Simulation summary

- Nb2Mo3Si10 (space group No. 69), (001) surface plane, thickness t = 11.4 Å: r²SCAN+SOC surface energy per unit area 2.03 J/m^2
- YAgMgTe3 (space group No. 11): HSE06 calculated bandgap energy 1.08 eV
- Mn2CoAl (space group F-43m), (100) surface, ending in MnAl over MnCo: r²SCAN work function Φ 3.99 eV
- ZnAu2SiTe4 (space group No. 121): r²SCAN+rVV10 reflectance at 450 nm 37 %, reflectance at 550 nm 35 %, reflectance at 633 nm 33 %, reflectance at 650 nm 33 %
- BaLaAgSe2S (space group No. 63), temperature: 600 K: r²SCAN+rVV10 median mean free path of heat carriers 11 nm, median phonon group velocity (heat-carrying modes) 1.8 km/s, median phonon lifetime (heat-carrying modes) 6.0 ps
- BiNiO3 (space group P-1), at 600 K: r²SCAN+U force from third-order IFCs as % of that from second-order IFCs at classical thermal displacements 22, 4ph percentage of the scattering rate of heat-carrying modes 11, 100 × κ_C/(κ_P + κ_C) 30
- In3Ga5Se5S3 (space group No. 156): r²SCAN+D3(BJ) cell length a 3.791 Å, lattice parameter c 32.36 Å, calculated density 4.881 g/cm3, mean NN distance 2.476 Å, d_min(Se–first shell) 2.466 Å, longest center-to-vertex distance in the Se coordination polyhedron 2.592 Å
- Rb2AuGaCl6 (space group No. 1): r²SCAN+rVV10 cell volume per atom 30.0 Å3/atom
- CsMgInCl6 (space group No. 149): r²SCAN+rVV10 DOS-weighted average of E − E_VBM over occupied Cl 3p states -1.03 eV
- Ba2SrNa (space group No. 65): r²SCAN bulk resistivity at room temperature 49.6 uOhm cm
- ZrSiO4 (space group I41/amd): PBEsol formation energy -3.23 eV per atom [lab value: formation enthalpy = -2033.4 kJ/mol (zircon)]
- HgCdS2 (space group Pmn21), holes: r²SCAN+SOC (remark: The undoped crystal's own electrons and holes change the coefficient by 10 μV/K or more up to 10¹⁸ per cm³ at 600 K and up to 10¹⁹ at 900 K, and the second set's often at heavier doping and lower temperature too. Those values, of which some even have their sign reversed, hang on the gap, and on giving electrons and holes the same relaxation time. r2SCAN usually makes a gap too narrow. HSE06 gives these bands a gap of 1.25 eV) maximum power factor divided by relaxation time at 300 K 8.9 ×10¹⁰ W/(m K² s), maximum power factor divided by relaxation time at 600 K 27 ×10¹⁰ W/(m K² s), maximum power factor divided by relaxation time at 900 K 47 ×10¹⁰ W/(m K² s)
- Ti6CoP2 (space group No. 189): r²SCAN Ti 3d projected DOS at the Fermi level (states/eV per Ti atom) 0.72, Co 3d projected DOS at the Fermi level (states/eV per Co atom) 0.52, P 3p projected DOS at the Fermi level (states/eV per P atom) 0.039
- PtIn3Ga3Ge2 (space group No. 189): r²SCAN small-sphere absorption in water over the 400–700 nm range 7.4 μm²/μm³, small-sphere absorption in water over the 700–1350 nm range 1.9 μm²/μm³
- CaAl2O(BO3)2 (space group No. 167), neutral vacant O site (VO), 6a position, fractional coordinates 0, 0, 0.25, oxygen-rich environment: r²SCAN E_f (unrelaxed) 6.60 eV, change in net magnetisation 0.0 μB
- CaNiBN (space group P4/nmm): r²SCAN rigidity modulus 81 GPa, Young's modulus E 204 GPa
- CaCd11Al12As12S12 (space group No. 160): r²SCAN+rVV10 calculated density 4.32 g/cm3, E_coh 3.59 eV per atom
- La2CoNiO6 (space group No. 148), substitutional Sn on the Ni site (SnNi), 1/4 substitution: N12-SX calculated largest energy gap near the Fermi level 2.450 eV, calculated HOMO-LUMO gap 0.000 eV, total spin moment m_s of the cell 4 μB, maximum atom-resolved spin moment 1.332 μB
- ZrPdGeSi (space group No. 31): AM05 calculated bandgap energy 0.00 eV
- MnPd6As (space group No. 123): r²SCAN electric field gradient V_zz at Mn 0.43 ×10²¹ V/m², Mn quadrupolar asymmetry parameter η_Q 0.00, unsigned quadrupole coupling constant (QCC) of Mn 3.42 MHz, highest nuclear quadrupole resonance frequency of manganese 1.03 MHz, electric field gradient V_zz at As 0.65 ×10²¹ V/m², As quadrupolar asymmetry parameter η_Q 0.00
- half-Heusler ScNiSb: HSE06 calculated minimum direct band gap 1.57 eV
- VAuGa (space group No. 129): r²SCAN wavelength of the dip in reflectivity 630 nm, reflectance at the dip minimum 53 %
- SrMn3GaAl7Te16 (space group No. 1): HSE06 cell volume per atom 33.2 Å3/atom
- Y6GaBi2 (space group P31m), La substituting for Y (11-fold site), 1 in 18: r²SCAN+SOC average DOS within approximately ±0.4 eV of the Fermi level 1.203 states/eV per atom
- Ba2GeSb2 (space group No. 14): r²SCAN+rVV10 density-of-states mass of conduction electrons 1.0 mₑ, 300 K effective density of conduction-band states N_C 2.6e+19 cm^-3, energy separation between the two lowest conduction bands 0.15 eV, hole mass 0.60 mₑ, effective hole mass for density of states calculations 0.58 mₑ, N_v at 300 K 1.1e+19 cm^-3
- Na2CdBr4 (space group No. 65): MACE-MPA-0 (machine-learned potential) compression modulus 14 GPa
- vacancy-ordered double perovskite Rb2TeBr6 (space group Fm-3m): vdW-DF2 cell length a 11.070 Å [lab value: a = 10.774 Å (synchrotron powder X-ray diffraction)]
- WBO4 (space group No. 141): r²SCAN cell volume per atom 8.8 Å3/atom
- AgCr2O6 (space group No. 2): r²SCAN+U Ag 4d orbital occupancy per atom 9.7, DOS-weighted average of E − E_VBM over occupied Ag 4d states -2.39 eV, Cr 3d orbital occupancy per atom 3.9, DOS-weighted average of E − E_VBM over occupied Cr 3d states -5.04 eV, O 2p orbital occupancy per atom 4.7, DOS-weighted average of E − E_VBM over occupied O 2p states -4.22 eV
- HfS2 on ZrSeS: HSE06 with r²SCAN's spin-orbit shift calculated E_g(ZrSeS) 1.38 eV, calculated E_g(HfS2) 2.01 eV
- C10H4O4Pb (space group No. 2): HSE06 calculated bandgap energy 3.82 eV
- tetradymite-type Sb2Te2Se: HSE06 with spin-orbit coupling HSE06+SOC band gap 0.03 eV, E_inv (HSE06, negative for inverted bands) 0.03 eV